First-principles data

Crystal & Space group & System & Functional & Remark & Result & expt. \\
\hline
K3Sc2CrSe6 & C2/m & - & r²SCAN+rVV10 & - & modulus of the chromium nuclear quadrupole coupling e²Qq/h 1.21 MHz; position of the highest-frequency peak in the chromium NQR spectrum 0.621 MHz & - \\
V6B3C & Amm2 & - & PBEsol & - & θD from elastic constants 929.2 K & - \\
(001) HfZr3O8 surface & P1 & - & r²SCAN+rVV10 & - & surface energy γ 1.86 J m⁻² & - \\
Am4Pd3Cu & Pmm2 & - & r2SCAN & - & average Am Bader charge 1.03 e; average Pd Bader charge -1.13 e; average Cu Bader charge -0.75 e & - \\
V2MnSn2Si4 & C2 & - & PET-OMat-S (machine-learned potential) & - & ΔHf -0.01 eV/atom & - \\
β-strontium cyanamide & - & - & r2SCAN & - & low-frequency dielectric constant 7.3 & - \\
La4GeSi3 & Cm & - & r2SCAN & - & per-atom electron population of the occupied La(5d) states 2.2; centroid of the occupied La 5d PDOS (EF = 0) -1.93 eV; per-atom electron population of the occupied La(4f) states 0.1; centroid of the occupied La 4f PDOS (EF = 0) -1.54 eV; per-atom electron population of the occupied Ge(4s) states 1.3; centroid of the occupied Ge 4s PDOS (EF = 0) -8.45 eV & - \\
TiTaAlC & P-6m2 & - & r2SCAN & - & mean Ti Bader volume 10.0 Å^3; mean Ta Bader volume 14.8 Å^3; mean Al Bader volume 19.4 Å^3; mean C Bader volume 11.8 Å^3 & - \\
CrNi15Zn4 & P4/mmm & - & r2SCAN & - & magnetic moment per atom 0.20 μ_B/atom & - \\
HoMoB4 & Pbam & Al substitutional on B (AlB), Wyckoff site 4h, x = 0.21, y = 0.81, z = 0.5, growth conditions giving the lowest defect formation energy & r²SCAN with HSE06 band edges & - & ΔEf(q = +2) with the Fermi energy at the VBM 3.25 eV; ΔEf(q = +1) with the Fermi energy at the VBM 2.68 eV; ΔEf(q = 0) with the Fermi energy at the VBM 2.35 eV & - \\
V3Mn8Ga & P3m1 & - & r2SCAN & metallic, and in good metals electrons carry most of the heat & B/G 1.13; longitudinal wave speed cL 4.84 km s⁻¹; sound velocity vT (shear mode) 3.09 km s⁻¹; mean sound velocity vm 3.39 km s⁻¹; Debye temperature TD 426 K; minimum lattice thermal conductivity κ_min 1.1 W/m-K & - \\
Cu2HgSiTe3Se & Cm & Li on Hg's site, in the growth that favours it most & r²SCAN+rVV10 with HSE06 band edges & - & ΔEf(q = 0) with the Fermi energy at the VBM 0.55 eV; ΔEf(q = -1) with the Fermi energy at the VBM 0.57 eV & - \\
In4Ga & P4/nbm & - & r2SCAN & - & ρλ along the worst axis 11.3 ×10⁻¹⁶ Ω m² & - \\
BaLa2ZnO5 & I4/mcm & - & LDA & - & low-frequency dielectric constant 28.9 & static permittivity 20.3 (ceramic, microwave frequency) \\
Y2CuIn8 & P4/mmm & - & r2SCAN & - & average vacancy-set energy 0.44 eV & - \\
Ag2Cu2Al5In3 & Fmm2 & - & HSE06 & - & V/N 19.3 Å3/atom & - \\
Ga5Al & Cmmm & - & r2SCAN & - & EFG Vzz (Al) 0.69 ×10²¹ V/m²; asymmetry parameter η of the Al EFG tensor 0.41; modulus of the aluminum nuclear quadrupole coupling e²Qq/h 2.46 MHz; position of the highest-frequency peak in the aluminum NQR spectrum 0.714 MHz & - \\
RbCaSb & P4/nmm & - & r²SCAN+rVV10 & - & distance between the nearest calcium and antimony atoms 3.15 Å; distance between the nearest rubidium and antimony atoms 3.69 Å & - \\
Ba4Cl3FAt4 & I-42m & - & PET-MAD-S 1.6+D3(BJ) (machine-learned potential) & - & bulk modulus K 23 GPa & - \\
(010) SrSn3Se4 surface & Cmmm & outermost layer SrSnSe2, subsurface Sn2Se2 & r²SCAN+rVV10 & - & work function Φ 2.85 eV & - \\
La3Pd4Zn4 & Immm & - & r2SCAN & - & La phonon band center 90 1/cm; Pd phonon band center 99 1/cm; Zn phonon band center 131 1/cm & - \\
CsCoRhCl6 & C2 & - & r²SCAN+U+rVV10 shifted to the HSE06 gap & - & direct-transition absorption onset at α = 1 × 10⁴ cm⁻¹ 3.57 eV; calculated E_onset − Eg 0.10 eV; direct-transition absorption onset at α = 10 × 10⁴ cm⁻¹ 3.64 eV; direct absorption coefficient at 589 nm 0.00 per μm; ideal solar cell efficiency η (thickness L = 0.5 μm, direct absorption) 1.0 % & - \\
Sc2Pt5Si3 & Cmc21 & - & r2SCAN & - & N(EF) 0.38 per eV per atom & - \\
YMn9Si2 & I41/amd & - & r2SCAN & - & average Y Bader charge 1.69 e; average Mn Bader charge 0.03 e; average Si Bader charge -1.00 e & - \\
Y2NpO6 & P42/mnm & 237Np Mössbauer spectrum & r2SCAN & - & δIS (Np, rel. to NpAl2) -61 mm/s & - \\
shcherbinaite (vanadium pentoxide) & - & - & r2SCAN & - & calculated minimum direct band gap 2.465 eV & smallest direct gap 2.3 eV (powder, diffuse reflectance) \\
Cr2MoSiO6 & P1 & - & r²SCAN+U & - & spontaneous magnetization 0.47 T & - \\
Na2USn2S6 & C2/m & - & r²SCAN+rVV10 shifted to the HSE06 gap & - & n(589 nm) nearly ⊥ ab 2.57; index of refraction along b at a wavelength of 589 nm 3.90; principal refractive index at 589 nm (3° from a) 4.04 & - \\
PbPuCl6 & R-3 & - & HSE06 & - & calculated energy gap 2.07 eV & - \\
Hf2Rh6B & Fm-3m & - & r2SCAN & - & V/N 14.2 Å3/atom & - \\
PbSnTe2 & R3m & - & HSE06 + SOC & - & intrinsic conductivity per unit relaxation time (σ/τ) at T = 600 K 1.6 ×10¹⁸ per Ω m s; intrinsic conductivity per unit relaxation time (σ/τ) at T = 900 K 5.0 ×10¹⁸ per Ω m s & - \\
Ag4Ga2Al & P-1 & - & r2SCAN & - & interband ε2 at 3 eV 9.0; interband ε2 at 5 eV 3.7 & - \\